Calculated properties

| Formula | Space group | System | expt. | Method | Static dielectric constant |
|---|---|---|---|---|---|
| Na2UO4 | Pbam | - | - | DFT-PBEsol | 10.8 |
| Si$_{17}$C$_{18}$ | #146 | - | - | DFT-r2SCAN | 9.9 |
| CdIn4I6 | P4/mnc | - | - | r²SCAN and r²SCAN+rVV10 | 46.2 |
| SmSbO$_4$ (samarium orthoantimonate) | #14 | - | - | r²SCANh | 14.2 |
| wurtzite BeO | P63mc | - | static permittivity 7.35 (293 K, dielectric measurement at 2 MHz) | DFT-r2SCAN | 7.0 |
| CsAlSeS | Ama2 | - | - | DFT-r2SCAN | 6.7 |
| Au$_3$TaTe$_4$ | #215 | - | - | r²SCAN and r²SCAN+rVV10 | 10.6 |
| Cs$_2$KZrOH$_5$ | #107 | - | - | DFT-r2SCAN | 9.8 |
| Dy2SiO4Se | Pbcm | - | - | DFT-r2SCAN | 18.8 |
| C$_{14}$H$_{10}$O$_6$U | #12 | - | - | r²SCAN and r²SCAN+rVV10 | 4.4 |
| RaMg$_2$TeS$_2$ | #71 | keeping the RaMg$_2$SeS$_2$ lattice | - | DFT-r2SCAN | 14.9 |
| Ag2SiSe3 | Cc | - | - | r²SCAN and r²SCAN+rVV10 | 10.5 |